DFT results

## Ga4TeSe2S (space group P2/m)
r2SCAN+D3(BJ) results
volume: 25.2 Å³ per atom

## Bi8Al16PoSe31 (space group P1)
HSEsol results
volume: 27.0 Å³ per atom

## CaY2Rh9 (space group R-3m)
r2SCAN results
volume: 17.1 Å³ per atom

## HfO2 (space group Pmn21), no spin
r2SCAN results
volume: 11.1 Å³ per atom
experimental value: HfO2 (P21/c): volume = 11.53 Å³/atom (diffraction)

## Sr2CdO3 (space group Imm2)
OFR2 results
volume: 15.7 Å³ per atom

## Mg4NiIn (space group P4/mmm)
r2SCAN results
volume: 19.5 Å³ per atom

## BaGeP (space group Pmma)
r2SCAN+rVV10 results
volume: 28.1 Å³ per atom

## TaW2Mo (space group Pmmm)
r2SCAN results
volume: 16.2 Å³ per atom

## Ta3ZrW2 (space group P4/mmm), +1% uniaxial strain along [001]
PBEsol results
volume: 17.6 Å³ per atom

## PbSnSSe (space group R-3m), -3% biaxial strain parallel to (0001)
r2SCAN results
volume: 26.1 Å³ per atom

## Na2CaFeO4 (space group I-4)
r2SCAN+U results
volume: 13.4 Å³ per atom

## Na2LaRuO6 (space group I4/mmm)
r2SCAN results
volume: 14.9 Å³ per atom